DFT results

beta-Sn [I41/amd] (+0.8% biaxial strain in the (001) plane) was studied in DFT (PBEsol), where its ρλ perpendicular to the c-axis equals 7.841 10⁻¹⁶ Ω m², its ρ_0 × λ (∥ c) equals 9.050 10⁻¹⁶ Ω m² and its average in-plane stress (σ_xx + σ_yy)/2 (tensile > 0) equals 0.567 GPa. intermetallic RuIrAgMo [P3m1, No. 156] (on the lattice of RuIrAgCu) was studied in DFT (PBEsol), where its ρλ perpendicular to the c-axis equals 5.942 10⁻¹⁶ Ω m² and its ρ_0 × λ (∥ c) equals 13.33 10⁻¹⁶ Ω m². Within DFT (r2SCAN), L12 PtCu3 (+1.2% uniaxial strain along [001]) is found to have a ρλ perpendicular to the c-axis of 8.695 10⁻¹⁶ Ω m², a ρ_0 × λ (∥ c) of 9.073 10⁻¹⁶ Ω m², a strain energy per atom of 0.535 meV per atom and a σ (uniaxial, tension positive) of 1.215 GPa. Within DFT (PBE), Ta [Im-3m] (+1.5% biaxial strain in the (001) plane, other dimensions held) is found to have a ρλ perpendicular to the c-axis of 4.487 10⁻¹⁶ Ω m², a ρ_0 × λ (∥ c) of 4.315 10⁻¹⁶ Ω m², a strain energy per atom of 10.28 meV per atom and an average in-plane stress (σ_xx + σ_yy)/2 (tensile > 0) of 5.928 GPa. alpha-Mg was studied in DFT (r2SCAN), where its ρλ perpendicular to the c-axis equals 10.79 10⁻¹⁶ Ω m², its ρ_0 × λ (∥ c) equals 9.973 10⁻¹⁶ Ω m², its Poisson's ratio (Voigt–Reuss–Hill average) equals 0.258, its aggregate compressional wave velocity V_P equals 6.271 km/s, its v_t (polycrystal) equals 3.583 km/s and its elastic-constant Debye temperature T_D equals 419.4 K. As measured, it has a Poisson's ratio of 0.277 (hcp (A3)), a longitudinal speed of sound of 5760 m/s, a transverse speed of sound of 3050 m/s (mean value) and a Debye temperature of 400 K (compiled low-temperature limit). Within vdW-DF-cx, the hafnium zirconium carbide HfZrC [R3m, No. 160] is found to have a ρλ perpendicular to the c-axis of 12.99 10⁻¹⁶ Ω m² and a ρ_0 × λ (∥ c) of 19.70 10⁻¹⁶ Ω m². intermetallic Ta2Mo3 [R-3m, No. 166] was studied in DFT (r2SCAN), where its ρλ perpendicular to the c-axis equals 9.188 10⁻¹⁶ Ω m², its ρ_0 × λ (∥ c) equals 11.27 10⁻¹⁶ Ω m², its Poisson's ratio (Voigt–Reuss–Hill average) equals 0.317, its aggregate compressional wave velocity V_P equals 5.421 km/s, its v_t (polycrystal) equals 2.808 km/s and its elastic-constant Debye temperature T_D equals 367.7 K. Within DFT (r2SCAN), B11 TiCu (at 4.5 GPa) is found to have a ρλ perpendicular to the c-axis of 9.436 10⁻¹⁶ Ω m² and a ρ_0 × λ (∥ c) of 15.29 10⁻¹⁶ Ω m². Within DFT (r2SCAN), Pt (-1.5% biaxial strain in the (001) plane) is found to have a ρλ perpendicular to the c-axis of 3.592 10⁻¹⁶ Ω m², a ρ_0 × λ (∥ c) of 3.650 10⁻¹⁶ Ω m², a strain energy per atom of 3.790 meV per atom and an average in-plane stress (σ_xx + σ_yy)/2 (tensile > 0) of -3.575 GPa. hcp Sc [P63/mmc, No. 194] was studied in DFT (r2SCAN), where its ρλ perpendicular to the c-axis equals 14.79 10⁻¹⁶ Ω m², its ρ_0 × λ (∥ c) equals 5.095 10⁻¹⁶ Ω m², its Poisson's ratio (Voigt–Reuss–Hill average) equals 0.283, its aggregate compressional wave velocity V_P equals 5.558 km/s, its v_t (polycrystal) equals 3.058 km/s and its elastic-constant Debye temperature T_D equals 347.5 K. In the lab, it shows a Poisson's ratio of 0.279 (α), a longitudinal speed of sound of 5.57 km/s, a transverse speed of sound of 3.07 km/s (polycrystal, transducer transit time) and a Debye temperature of 345.3 K (α, hcp, at 0 K). PtCuAl3 [P3m1] was studied in DFT (PBEsol), where its ρλ perpendicular to the c-axis equals 14.88 10⁻¹⁶ Ω m², its ρ_0 × λ (∥ c) equals 19.56 10⁻¹⁶ Ω m², its Poisson's ratio (Voigt–Reuss–Hill average) equals 0.266, its aggregate compressional wave velocity V_P equals 5.654 km/s, its v_t (polycrystal) equals 3.191 km/s and its elastic-constant Debye temperature T_D equals 425.4 K. intermetallic TiGa3 [P4/mmm, No. 123] (on the lattice of TiAl3) was studied in DFT (r2SCAN), where its ρλ perpendicular to the c-axis equals 9.744 10⁻¹⁶ Ω m² and its ρ_0 × λ (∥ c) equals 10.10 10⁻¹⁶ Ω m². Within DFT (PBEsol), fluorite-type LuH2 [Fm-3m] (+0.75% biaxial strain in the (001) plane) is found to have a ρλ perpendicular to the c-axis of 13.74 10⁻¹⁶ Ω m², a ρ_0 × λ (∥ c) of 13.96 10⁻¹⁶ Ω m², a strain energy per atom of 0.597 meV per atom and an average in-plane stress (σ_xx + σ_yy)/2 (tensile > 0) of 1.195 GPa. Within DFT (r2SCAN), TiRuCN [P3m1, No. 156] (on the lattice of TiHfCN) is found to have a ρλ perpendicular to the c-axis of 10.51 10⁻¹⁶ Ω m² and a ρ_0 × λ (∥ c) of 14.99 10⁻¹⁶ Ω m². PdTe2 [P-3m1] was studied in DFT (PBEsol), where its ρλ perpendicular to the c-axis equals 12.07 10⁻¹⁶ Ω m² and its ρ_0 × λ (∥ c) equals 13.47 10⁻¹⁶ Ω m². Al [I41/amd, No. 141] was studied in PW91, where its ρλ perpendicular to the c-axis equals 5.158 10⁻¹⁶ Ω m² and its ρ_0 × λ (∥ c) equals 4.323 10⁻¹⁶ Ω m².